DFT results

Compound; Space group; System; Method; Result; expt.
ScBO3; C2/c; -; r2SCAN; V/N 9.5 Å^3/atom; ScBO3 (R-3c): volume = 9.93 Å³/atom (diffraction)
fluorite-type VH2; -; -; LDA; "density of states within about 0.2 eV of the Fermi energy 0.451 states/eV per atom; ⟨vF⟩ 3.559 10⁵ m/s"; -
Cs2Ti6O13; C2/m; -; HSE06; magnetic moment 0.00 μ_B/atom; -
rock-salt KCl; Fm-3m; -; PBEsol; "Voigt–Reuss–Hill shear modulus 10.16 GPa; isotropic Young's modulus in the Voigt–Reuss–Hill (VRH) scheme 25.90 GPa; single-crystal elastic constant C11 45.12 GPa; single-crystal elastic constant C12 6.15 GPa; single-crystal elastic constant C44 6.37 GPa; Poisson's ratio from the Hill-averaged bulk and shear moduli 0.275"; shear modulus = 9.9 GPa (single crystal, geometric mean [C44(C11-C12)/2]^1/2 from single-crystal stiffnesses), Young's modulus = 24 GPa (single crystal, 298 K, forged), C11 = 40 GPa (NaCl type, single crystal), C12 = 7.25 GPa (rocksalt), C44 = 6.42 GPa (sylvite, single crystal, bending and torsion), Poisson's ratio = 0.277 (isotropic average of measured elastic constants)
Li2PdH2; I4/mmm; -; PBE; V/N 10.0 Å^3/atom; -
CsPbBi; Cmc21; -; HSE06; calculated direct gap Eg^dir 0.61 eV; -
TiMn4Co5; P4/mmm; -; PBE; V/N 12.0 Å^3/atom; -
monoclinic RbH2PO4; P21/m; -; r²SCAN+rVV10; "potential well depth ΔE of the polar state 0.0 meV per atom; ferroelectric switching barrier 0.0 meV per atom"; -
TiLi2Al; Fm-3m; -; optB88-vdW; compression modulus 59 GPa; -
Pd4S; P-421c; -; r2SCAN; V/N 14.9 Å^3/atom; -
ZnSe grown in a hydrogen ambient (10^−1 bar, 450 °C, anion share 0) with N at a doping level of 10^17.5 cm⁻³ and given a post-growth anneal at 450 °C; -; -; VASP (PBEsol with hybrid band edges); "log₁₀ of the hole density in cm⁻³ 16.16; decimal logarithm of the solubility in atoms per cubic centimetre 19.38; dopant supersaturation -0.269 eV"; -
CAN-structured AlPO4 molecular sieve under 8 bar at 365 K; -; Cl2 alone; VASP (PBE-D3); "heat of adsorption 40.1 kJ mol⁻¹; guest diffusion barrier 0.361 RT; log10 of the Henry's law constant in mmol/(g bar) 1.88"; -